crystal & space group & system & theory & remark & result & experimental value \\
\hline
HfMnGa & No. 107 & - & PET-OMat-S (machine-learned potential) & - & c$_{44}$ 68.27 GPa; Hill-averaged Poisson ratio 0.329; v$_L$ (polycrystal) 4.795 km s⁻¹; shear sound speed (polycrystalline) 2.421 km s⁻¹; Θ$_D$ (elastic) 323.8 K & - \\
Lu$_3$NbO$_7$ & No. 2 & - & DFT-r2SCAN & - & frequency of the highest polar LO mode 756 cm-1 & - \\
LiV(HPO$_4$)$_2$ & No. 18 & - & r²SCAN+U & - & saturation magnetic polarisation J$_s$ 0.17 T & - \\
Sr$_2$Pt$_7$O$_{18}$ & No. 2 & - & DFT-r2SCAN & - & Pugh's ductility index (B/G) 2.02; compressional wave velocity 4.94 km s⁻¹; S-wave velocity V$_S$ 2.70 km s⁻¹; mean acoustic wave velocity 3.01 km s⁻¹; T$_{Debye}$ 394 K; minimum lattice thermal conductivity 1.1 W/(m·K) & - \\
CsCl-type PdIn & - & - & DFT-r2SCAN & - & r2SCAN resistivity of a square wire of width 8 nm at 300 K, including any spin-orbit correction 22.8 μΩ·cm; Drude transport lifetime τ$_{tr}$ at T = 300 K 7.38 fs; phonon contribution to the resistivity at 77 K from Ziman's formula with the r2SCAN functional and any spin-orbit coupling (SOC) correction 2.30 μΩ·cm; intraband plasma energy at the r2SCAN level 8.01 eV; phonon-limited TCR at 300 K (r2SCAN, including any SOC correction) 0.341 % per K; ρ$_{max}$/ρ$_{min}$ over directions (r2SCAN, SOC-corrected where applicable) 1.00 & - \\
V$_{12}$MnGe$_3$ & No. 47 & - & DFT-r2SCAN & - & avg. Bader vol. (V) 11.7 Å^3; avg. Bader vol. (Mn) 15.7 Å^3; avg. Bader vol. (Ge) 18.2 Å^3 & - \\
K$_2$LiScCl$_6$ & No. 87 & Ba on the K site (BaK), 1/10 substitution & SCAN+rVV10 & - & total magnetic moment per cell 0.999 μ_B; maximum local spin moment 0.192 μ_B & - \\
α-LiAlSi$_2$O$_6$ & - & Si on the Al site (SiAl) & DD-RSH-CAM & - & trap level E$_t$ − E$_v$ (+/−) 7.72 eV; trap depth E$_c$ − E$_t$ (+/−) 2.24 eV & - \\
Mg$_2$Hg$_5$S$_7$ & No. 160 & - & DFT-r2SCAN & - & lowest optical-branch frequency at the BZ center (negative for an imaginary mode) 15.98 cm-1 & - \\
Ti$_2$SnO$_6$ & No. 162 & Fe on the Sn site (FeSn), growth conditions giving the lowest defect formation energy & r²SCAN with HSE06 band edges & further charges may be stable & defect formation energy at mid-gap 1.11 eV & - \\
MgCdSe$_2$ & No. 26 & - & r²SCAN+rVV10 and r²SCAN & - & wavenumber ν̃ of the most intense IR line 281 cm-1; integrated intensity of the strongest infrared absorption band 181 km/mol; total infrared absorption intensity 873 km/mol; frequency of the highest polar LO mode 325 cm-1 & - \\
RhPdSb4 & P21/c & - & DFT-r2SCAN & - & abs. cross section per particle volume (small sphere in water, 400–700 nm) 11 μm²/μm³; abs. cross section per particle volume (small sphere in water, 700–1350 nm) 3.5 μm²/μm³ & - \\
carbon & No. 227 & -1.5% (110) biaxial strain & DFT-PBEsol & - & lowest optical-branch frequency at the BZ center (negative for an imaginary mode) 1318 cm-1; mean clamped-ion dielectric constant 5.838; polarization-averaged long-wavelength refractive index 2.416 & unstrained C (Fd-3m): electronic permittivity 5.7; unstrained C (diamond, Fd-3m): refractive index 2.42 (at 514.5 nm) \\
aluminum diboride & No. 191 & - & PBEsol with the coupling to phonons & - & Sommerfeld coefficient 1.26 mJ/(mol K²) & - \\
GaN covered by amorphous GeSiO$_4$ & - & - & dielectric-dependent PBE0 & a learned potential made the glass & theoretical gate dielectric bandgap 8.216 eV & - \\
Li$_3$CmSe$_3$ & No. 148 & - & DFT-r2SCAN & - & E$_f$ -1.7 eV atom⁻¹ & - \\